Co₂NiInN [P4/mmm, tetragonal] was studied in r2SCAN, where its on-site magnetic moment m_Co equals 1.04 Bohr magnetons, its on-site magnetic moment m_Ni equals 0.05 Bohr magnetons and its on-site magnetic moment m_N equals 0.12 Bohr magnetons.
Within r2SCAN+rVV10 shifted to the HSE06 gap, Cs₆OCl₄ [R3̄c, rhombohedral] is found to have an absorption threshold for vertical transitions at α = 1 μm⁻¹ of 3.63 eV, a computed absorption edge offset above Eg of 0.27 eV, an absorption threshold for vertical transitions at α = 10 μm⁻¹ of 4.31 eV, a direct absorption coefficient at 589 nm of 0.00 per μm and an ideal solar cell efficiency for a 0.5 μm thick absorber with direct absorption only of 1.0 %.
La₃Au₇Si₄ [C2/m, monoclinic] was studied in r2SCAN, where its avg. Bader vol. (La) equals 20.5 Å^3, its avg. Bader vol. (Au) equals 22.3 Å^3 and its avg. Bader vol. (Si) equals 16.4 Å^3.
FeV2O5 [Cmcm] was studied in r2SCAN+U, where its volume per atom equals 11.2 A^3/atom.
Within r2SCAN, Ba₄FeOs₂O₁₂ [R3̄m, rhombohedral] is found to have a N(EF) with SOC of 0.38 per eV per atom.
Within r2SCAN+rVV10 shifted to the HSE06 gap, CsRbNpS₃ [C2/c, monoclinic] is found to have a refractive index in the long-wavelength limit of 2.03, an electronic dielectric constant of 4.11, a n at 589 nm of 2.23, an optical birefringence (λ → ∞) of 0.278, a birefringence (λ = 589 nm) of 0.584 and an absorption threshold for vertical transitions at α = 1 μm⁻¹ of 2.35 eV.
Li₃Tl₂ [R3̄m, rhombohedral] was studied in r2SCAN, where its Tl 6s electron count per atom (filled states) equals 1.4, its occupied Tl 6s band centre relative to EF equals -6.60 eV, its Tl 6p electron count per atom (filled states) equals 2.5 and its occupied Tl 6p band centre relative to EF equals -2.08 eV.
Within r2SCAN+rVV10 with HSE06 band edges, Ir (111) on top of rock salt-structured SrO (001) is found to have an n-SBH of 2.94 eV.
Experimentally, CaCd2Sb2 (P-3m1) at ambient pressure has a thermal conductivity of 1.06 W/(m K) (295 K, less the electrons' part, measured total less a negligible Wiedemann-Franz part). CaCd₂Sb₂ [P3̄m1, trigonal] (at 8 GPa) was studied in PBEsol (remark: doubtful), where its mean κ_lat (T = 300 K) equals 2.332 W/(m K), its 300 K lattice thermal conductivity (LTC) transverse to the c axis equals 2.335 W/(m K), its lattice contribution to the c-axis thermal conductivity at 300 K equals 2.327 W/(m K) and its directionally averaged lattice thermal conductivity at 300 K without isotope scattering equals 2.345 W/(m K).
BaSeF [C2/m, monoclinic] was studied in r2SCAN+rVV10, where its E_above_hull equals 0.0 meV/atom, its cohesive energy per atom equals 4.89 eV/atom and its theoretical density equals 5.40 g/cm³.
Within r2SCAN+SOC, RaMn₂P₂ [I4/mmm, tetragonal] is found to have a MAE per unit volume of 0.44 MJ/m³ and a magnetocrystalline anisotropy energy of 0.15 meV per magnetic atom.
Within r2SCAN with HSE06 band edges, Cs2LiAl3F12 [R-3m] (remark: only lower bounds) is found to have a p-type limit of EF − EV of 0.94 eV.
Within r2SCAN+U, the (0001) surface of Mg₂Mo₃O₈ [P6₃mc, hexagonal] (remark: may be polar) is found to have a surface energy per unit area of 1.36 J m-2.
Experimentally, InSe (P-6m2) has a band gap of 1.31 eV (4 K, near-band-edge photoluminescence peak). Within HSE06+D3, epsilon-indium(II) selenide is found to have a computed band gap of 1.22 eV.
Within r2SCAN+rVV10, Sn4Te3S [Cmc21] is found to have an E_form of -0.32 eV/atom.
P₂O₂Te [C2/c, monoclinic] was studied in r2SCAN+rVV10, where its E_form equals -1.04 eV/atom.